{"compound": "K₂Ti₃F₁₂", "space_group": "No. 107", "method": "r²SCAN+U", "density ρ [g/cm^3]": 2.80, "formation energy with respect to competing phases [meV/atom]": 72}
{"compound": "Rb₂NaAu₃Bi₂", "space_group": "No. 10", "method": "HSE06", "theoretical E_g (direct) [eV]": 1.01}
{"compound": "ordered GeS₀.₂₅Se₀.₇₅", "space_group": "No. 6", "system": "-2.4% biaxial strain parallel to (001)", "method": "rev-vdW-DF2", "remark": "doubtful: the gap is so narrow that the bands may be inverted", "harmonic average of the effective mass of holes over crystal directions [m0]": 0.270}
{"compound": "NaSrP", "space_group": "No. 189", "method": "r²SCAN+rVV10", "density ρ [g/cm^3]": 3.13, "formation energy with respect to competing phases [meV/atom]": -85, "cohesive energy [eV atom⁻¹]": 3.21}
{"compound": "rhombohedral LaNiO₃", "system": "double counting: following, kelvin: 600", "method": "PBEsol+DMFT at 600 K", "percentage of magnetic-ion-derived states at the poorer edge of the DMFT gap E_g, reported as 0 if E_g is zero or set by a wide band [%]": 13}
{"compound": "Li₂CaCr₂O₈", "space_group": "No. 147", "method": "r2SCAN", "oxidation potential vs. Li metal [V]": 4.08, "onset voltage of reduction relative to lithium [V]": 2.65, "gravimetric capacity from lithium released in the initial oxidation step [mAh/g]": 94, "Q_red (first step, Li uptake) [mAh/g]": 94}
{"compound": "rock-salt HfN", "method": "PBEsol", "remark": "doubtful", "bulk resistivity at room temperature [μΩ·cm]": 11.2, "lab value": "resistivity = 33 μΩ cm (295 K, handbook value)"}
{"compound": "NaAlGa", "space_group": "No. 129", "method": "revPBE+D3(BJ)", "electronic density of states near the Fermi level (within about 0.2 eV) [states/eV per atom]": 0.377}
{"compound": "ZnMoO3(TeO3)", "space_group": "R3", "method": "r2SCAN", "E_f [eV atom⁻¹]": -1.60}
{"compound": "Li₄GeS₄", "space_group": "No. 137", "method": "r2SCAN", "density ρ [g/cm^3]": 2.13, "formation energy with respect to competing phases [meV/atom]": -22, "cohesive energy [eV atom⁻¹]": 3.66, "lab value": "Li4GeS4 (orthorhombic, Pnma): density = 2.248 g/cm³ (X-ray density)"}
{"compound": "ZnNH", "space_group": "P213", "method": "HSE06", "theoretical band gap [eV]": 3.00}
{"compound": "H2FeO2", "space_group": "P-3m1", "system": "sheet, 5 layers", "method": "rev-vdW-DF2", "work function Φ [eV]": 2.07}
{"compound": "Hg₄[B₃O₅(OH)]₂·H₂O", "space_group": "No. 1", "method": "r2SCAN", "magnetic moment [μ_B/atom]": 0.00}
{"compound": "TiWMoAl", "space_group": "No. 216", "method": "EAM (force field)", "lowest optical phonon frequency at Γ (imaginary shown as negative) [cm⁻¹]": 155.4}
{"compound": "Te₄O₁₁F₂", "space_group": "No. 5", "method": "r²SCAN, at 300 K with vibrations", "phonon-corrected volume V at 300 K from the r2SCAN meta-GGA [Å^3/atom]": 11.56}
{"compound": "rock-salt TaC", "method": "PBE", "E_f [eV atom⁻¹]": -0.59, "lab value": "formation enthalpy = -143.6 kJ/mol (298 K)"}
{"compound": "BPO₄", "space_group": "No. 7", "method": "r2SCAN", "density ρ [g/cm^3]": 2.82, "formation energy with respect to competing phases [meV/atom]": 7, "cohesive energy [eV atom⁻¹]": 5.96, "lab value": "BPO4 (high-cristobalite type, I-4): density = 2.802 g/cm³ (X-ray density)"}
{"compound": "NaYCu2As2", "space_group": "P-3m1", "method": "r2SCAN", "E_f [eV atom⁻¹]": -0.78}
{"compound": "CsCoRuAs₂", "space_group": "No. 119", "method": "r2SCAN", "density ρ [g/cm^3]": 6.35, "formation energy with respect to competing phases [meV/atom]": -30, "cohesive energy [eV atom⁻¹]": 3.95, "electronic DOS g(E_F) [per eV per atom]": 0.16}
{"compound": "TaPt2", "space_group": "Cmcm", "method": "r2SCAN", "average volume per atom [Å^3/atom]": 16.1, "lab value": "volume = 15.90 Å³/atom (diffraction)"}
{"compound": "Os₃RhSi₄", "space_group": "No. 146", "method": "r2SCAN", "density ρ [g/cm^3]": 12.20, "formation energy with respect to competing phases [meV/atom]": 70, "cohesive energy [eV atom⁻¹]": 6.48, "electronic DOS g(E_F) [per eV per atom]": 0.42}
{"compound": "YCdIn₂", "space_group": "No. 123", "method": "r2SCAN", "ρ_ph(300 K) along the best-conducting direction (r2SCAN) [μΩ·cm]": 10.91, "ratio of the largest to the smallest principal resistivity calculated with r2SCAN": 1.09, "phonon-limited resistivity at 77 K from the Ziman formula (r2SCAN) [μΩ·cm]": 2.28, "r2SCAN phonon-limited TCR at 300 K [% per K]": 0.347, "electron mean free time in the Drude model at 300 K [fs]": 14.8, "Drude plasma frequency calculated with r2SCAN [eV]": 5.35}
{"compound": "LaPd₂Ge", "space_group": "No. 62", "system": "(100) surface", "method": "r²SCAN+rVV10", "work function Φ [eV]": 2.75}
{"compound": "TaWTi2", "space_group": "F-43m", "system": "on the lattice of TaWMo2", "method": "SevenNet-l3i5 (machine-learned potential)", "lowest optical phonon frequency at Γ (imaginary shown as negative) [cm⁻¹]": 90.26}